First-principles data

Compound & Space group & System & Method & Remark & Result & experiment \\
\hline
Cu$_{3}$O$_{12}$V$_{4}$ & Im-3, No. 204 & - & r2SCAN+U & - & quadrupole coupling size (V) 1.70 MHz; highest NQR line (V) 0.364 MHz; field gradient Vzz (O) -3.64 ×10²¹ V/m²; field gradient's asymmetry (O) 0.13; quadrupole coupling size (O) 2.25 MHz; highest NQR line (O) 0.673 MHz & - \\
Au$_{3}$F$_{12}$La & R-3c, No. 167 & - & r2SCAN & - & static permittivity 5 & - \\
BiBrCdSe$_{2}$ & Pnma, No. 62 & - & r2SCAN+rVV10 & - & volume 27 Å³/atom & volume 27.14 Å³/atom (293 K, diffraction) \\
LaRbSe$_{4}$Ti & P2$_{1}$/m, No. 11 & - & r2SCAN+rVV10 shifted to the HSE06 gap & - & computed onset above band gap 0.20 eV; onset of direct absorption at 10 per μm 2.97 eV; direct absorption at 589 nm 0.00 per μm; efficiency of an ideal solar cell 0.5 μm thick by direct absorption 8.0 % & - \\
La$_{2}$Ni$_{12}$Si$_{7}$ & P-6, No. 174 & - & r2SCAN & - & reflectance (450 nm) 46 %; reflectance (550 nm) 53 %; reflectance (633 nm) 51 %; reflectance (650 nm) 52 % & - \\
C$_{4}$Hf$_{2}$NbSc & P2/m, No. 10 & - & r2SCAN & - & permittivity at 633 nm (ε1) 4.2; permittivity at 633 nm (ε2) 16 & - \\
Li5NbO5 & C2/c & electrons & HSE06 + spin-orbit coupling & - & Seebeck coefficient at 300 K (doping 1e+18 per cm³) -479 μV/K; Seebeck coefficient at 300 K (doping 1e+19 per cm³) -284 μV/K; Seebeck coefficient at 300 K (doping 1e+20 per cm³) -113 μV/K; Seebeck coefficient at 300 K (doping 1e+21 per cm³) -45 μV/K & - \\
In$_{2}$Rh$_{3}$Zr$_{2}$ & R-3m, No. 166 & - & r2SCAN & - & nearest neighbours (Zr–Rh) 2.68 Å; nearest neighbours (Rh–In) 2.76 Å & - \\
Cu1 Pr1 S2 & #14 & at a temperature of 300 K & r2SCAN & - & lattice thermal conductivity 1.2 W/(m K); isotopically pure lattice thermal conductivity 1.2 W/(m K); lattice thermal conductivity in 100 nm grains 0.93 W/(m K); lattice thermal diffusivity 0.63 mm²/s; isochoric heat capacity 1.90 MJ/(m³ K); heat capacity weighted anharmonic linewidth percent of frequency 6.5 & - \\
InP(100) on InGaP$_{2}$(001) [zincblende (100)], lattice match 4 & - & - & r2SCAN+rVV10 with dielectric-dependent hybrid r2SCAN band edges & not checked against measurements & valence offset (film less substrate) -0.03 eV; conduction offset (film less substrate) -0.39 eV & - \\
ilmenite-type magnesium metagermanate & - & - & r2SCAN+D3(BJ) & - & lowest optical phonon at the zone centre (negative if imaginary) 215.6 cm⁻¹; mean lattice thermal conductivity at 300 K 19.19 W/(m K); lattice thermal conductivity across the c axis at 300 K 20.41 W/(m K); lattice thermal conductivity along the c axis at 300 K 16.76 W/(m K); mean lattice thermal conductivity at 300 K with a single isotope of each element 19.77 W/(m K) & - \\
MgBr$_{2}$/WTeSe bilayer & - & - & r2SCAN+rVV10 with HSE06 band edges & - & electron barrier from the lower sheet into the upper 1.74 eV & - \\
S$_{3}$SeZn$_{4}$ & R3m, No. 160 & - & r2SCAN & - & hole mass in the heaviest direction 29.07 mₑ; holes' distance to the next band at their edge 0.00 eV; holes' least distance to the next band, among the states near their edge 0.00 eV; distance from the holes' edge to the other spin's 0.00 eV & - \\
Fe$_{11}$Ni$_{9}$Si$_{12}$ & Amm2, No. 38 & - & PBEsol & - & shear modulus 86 GPa; Young's modulus 227 GPa & - \\
CaIr2Al9 & I41/amd & - & r2SCAN & - & mean Bader basin volume (Ca) 14.3 Å³; mean Bader basin volume (Ir) 40.5 Å³; mean Bader basin volume (Al) 11.5 Å³ & - \\
MgSn$_{2}$SrZn & P4/nmm, No. 129 & - & r2SCAN & - & nearest neighbours (Zn–Sn) 2.62 Å; nearest neighbours (Mg–Sn) 2.91 Å; nearest neighbours (Sr–Zn) 3.56 Å & - \\